Computed values

Y2Sn3Sb (I41/amd, no. 141) | r2SCAN | computed band gap: 0.00 eV
LuNiBC (P4/nmm) | r2SCAN+rVV10 | computed band gap: 0.00 eV [experiment: band gap = 0 eV (a metal, no gap)]
Y4AuS3 (Cmmm, no. 65) | r2SCAN | computed band gap: 0.00 eV
TiCl3 (P31) | HSE06 | computed band gap: 2.74 eV
GaSe (P-6m2) | HSE06 | computed band gap: 1.85 eV [experiment: band gap = 1.98 eV (modulated reflectance at room temperature)]
(BrF4)(AsF6) (P-1, no. 2) | r2SCAN+rVV10 | computed band gap: 3.90 eV
LiBr·H2O (Pmma) | r2SCAN+rVV10 | computed band gap: 5.11 eV
Ba3V2S8 (R-3m, no. 166) | HSEsol | computed band gap: 2.09 eV